## GaAl4N5 (I-4)
DD-PBE0 results
computed bandgap energy: 5.14 eV

## calcium titanium oxide Ca2Ti3O8 (C2/m)
GW (G₀W₀@r2SCAN) results
computed bandgap energy: 4.89 eV

## RbCO2N4 (P-1)
hybrid DFT (HSE06) results
computed bandgap energy: 2.95 eV

## La3SbTe2 (Immm)
hybrid DFT (HSE06) results
computed bandgap energy: 0.00 eV

## Sr-Ir-Pd-Ga compound Sr2IrPd3Ga4 (P-4m2)
DFT (r2SCAN) results
computed bandgap energy: 0.00 eV

## Lu0.75Gd0.25TaO4 (P2/c), random substitutional alloy
hybrid DFT (HSE06) results
computed bandgap energy: 5.74 eV

## Zn2SnSiAs4 (I-42m), +1.6% equibiaxial strain in (001)
DFT (PBEsol) results
computed bandgap energy: 0.00 eV

## yttrium ruthenium germanide YRu4Ge6 (I-42m)
DFT (r2SCAN) results
computed bandgap energy: 0.00 eV

## Ca-Ag compound Ca3Ag (Pnma)
DFT (r2SCAN) results
computed bandgap energy: 0.00 eV

## Co-Ru-Sn compound CoRu5Sn6 (C2/m), -1.2% equibiaxial strain in (001)
PBEsol+DMFT results
computed bandgap energy: 0.00 eV

## Ta2V0.333Mg0.667O6 (P42/mnm), random alloy
hybrid DFT (HSE06) results
computed bandgap energy: 1.63 eV

## In2Al3P3As2 (R3m)
HISS results
computed bandgap energy: 1.79 eV

## Ti-Ni-Al compound TiNiAl4 (P-1)
HSE12 results
computed bandgap energy: 0.00 eV

## In2Si2O7 (P21/c)
hybrid DFT (HSE06) results
computed bandgap energy: 4.68 eV

## Sr2TeSe (P4/mmm)
hybrid DFT (HSE06) results
computed bandgap energy: 2.66 eV

## Ti-Ni-Cu compound TiNiCu2 (P21/m), (010) surface plane, t_film = 5.6 Å
hybrid DFT (HSE06) results
computed bandgap energy: 0.00 eV

## BaPtAs2O8 (C2/m)
TPSSh results
computed bandgap energy: 2.68 eV

## double perovskite Sr2YNbO6
revPBE results
computed bandgap energy: 3.33 eV
measured: band gap = 3.9 eV (powder, diffuse reflectance)

## beryllium calcium oxide BeCa3O4 (I-42m)
HISS results
computed bandgap energy: 6.07 eV

## Rb2TlPuO6 (I4/mmm)
DFT (r2SCAN) results
computed bandgap energy: 1.62 eV

## PtTeICl (P21/m)
hybrid DFT (HSE06) results
computed bandgap energy: 0.62 eV

## BaSrBiTaO6 (Cm)
evGW0@PBEsol results
computed bandgap energy: 3.55 eV

## thulium nickel phosphide TmNiP (P63/mmc)
hybrid DFT (HSE06) results
remark: 4f levels left out
computed bandgap energy: 0.00 eV

## Hf4Ta4TeSe3 (I4mm)
HSE06+D3(BJ) results
computed bandgap energy: 0.00 eV

## beryllium indium sulfide BeIn2S4 (I-42m)
r2SCAN+rVV10 results
computed bandgap energy: 2.20 eV

## lead scandium oxide Pb2Sc2O5 (P4/mmm), same cell size and shape as Ba2Sc2O5
hybrid DFT (HSE06) results
computed bandgap energy: 1.83 eV

## Ti-Nb-Ni compound TiNbNi (Ima2)
SCAN results
computed bandgap energy: 0.00 eV

## S (P3221), uniaxial [0001] strain of -0.75%
HSE06+D3 results
computed bandgap energy: 3.55 eV
measured: unstrained S (orthorhombic, Fddd): band gap = 2.6 eV

## EuIrGeH (P4/nmm)
DFT (r2SCAN) results
computed bandgap energy: 0.00 eV

## barium tin tungsten oxide BaSnWO6 (P312), same cell size and shape as SrSnWO6
hybrid DFT (HSE06) results
computed bandgap energy: 3.88 eV

## SrZnAs2 (P21/m)
hybrid DFT (HSE06) results
computed bandgap energy: 0.46 eV

## cobalt titanium silicide Co2TiSi2 (I4/mmm)
r2SCAN+SOC results
computed bandgap energy: 0.00 eV